## ZrSc<sub>7</sub> (space group Pmm2, orthorhombic)
r2SCAN meta-GGA results
volume: 24.7 Å³ per atom

## MgGeO<sub>3</sub> ilmenite
r2SCAN meta-GGA results
remark: without LO-TO splitting
top optical phonon: 714 cm⁻¹
experiment: highest zone-centre phonon = 722 cm⁻¹ (powder, Raman and infrared spectroscopy)

## stannite GaZn<sub>2</sub>CuSe<sub>4</sub> (space group I-42m, tetragonal), substitutional N impurity at the Se site
r2SCAN with HSE06 band edges results
transition level above valence band (0/-1): 0.06 eV
transition level below conduction band (0/-1): 1.74 eV

## ZnMg<sub>2</sub>Li<sub>9</sub>O<sub>3</sub> (space group P-3m1, trigonal)
r2SCAN meta-GGA results
density: 1.880 g/cm³
mean distance to the nearest neighbour: 2.174 Å
lattice constant a: 5.727 Å
lattice constant c: 6.978 Å
mean distance from the Zn site to its 12 nearest neighbours: 2.803 Å

## C<sub>6</sub>H<sub>10</sub>AuCl (space group P4<sub>1</sub>, tetragonal)
r2SCAN+rVV10 results
mean electron mass: 5.30 electron masses

## β-Ga2O3 (space group C2/m), Ca on Ga's site next to Zr on Ga's site
PBE0 results
binding energy (positive if they attract) (Ca_Ga(0) + Zr_Ga(+1) → Ca_Ga–Zr_Ga(+1)): 0.27 eV
binding energy (positive if they attract) (Ca_Ga(-1) + Zr_Ga(+1) → Ca_Ga–Zr_Ga(0)): 0.55 eV

## Pt<sub>7</sub>TiSi<sub>2</sub> (space group I4/mmm, tetragonal)
r2SCAN meta-GGA results
remark: metallic, and in good metals electrons carry most of the heat
bulk over shear modulus: 2.55
longitudinal sound speed: 4.79 km/s
transverse sound speed: 2.43 km/s
mean sound speed: 2.72 km/s
Debye temperature: 327 K
minimum lattice thermal conductivity: 0.87 W/(m K)

## Zr2NiSb (space group P21/m)
r2SCAN meta-GGA results
states at the Fermi level: 0.73 per eV per atom

## InMgN (space group R-3m, rhombohedral)
r2SCAN meta-GGA results
volume: 18.0 Å³ per atom

## MnCa<sub>6</sub>O<sub>8</sub> (space group Fm-3m, cubic), 600 K
r2SCAN+U results
cubic forces at classical thermal displacements percent of harmonic: 21
four phonon percent of heat carrying phonons scattering: 7
tunnelling percent of conductivity: 13

## SnGa<sub>2</sub>Mg<sub>3</sub> (space group P4/mmm, tetragonal)
r2SCAN meta-GGA results
mean Bader charge (Mg): 1.50 e
mean Bader charge (Ga): -1.64 e
mean Bader charge (Sn): -1.24 e

## C<sub>9</sub>H<sub>16</sub>N<sub>2</sub>O<sub>4</sub>S (space group P2<sub>1</sub>, monoclinic)
r2SCAN+rVV10 results
energy of formation: -0.36 eV per atom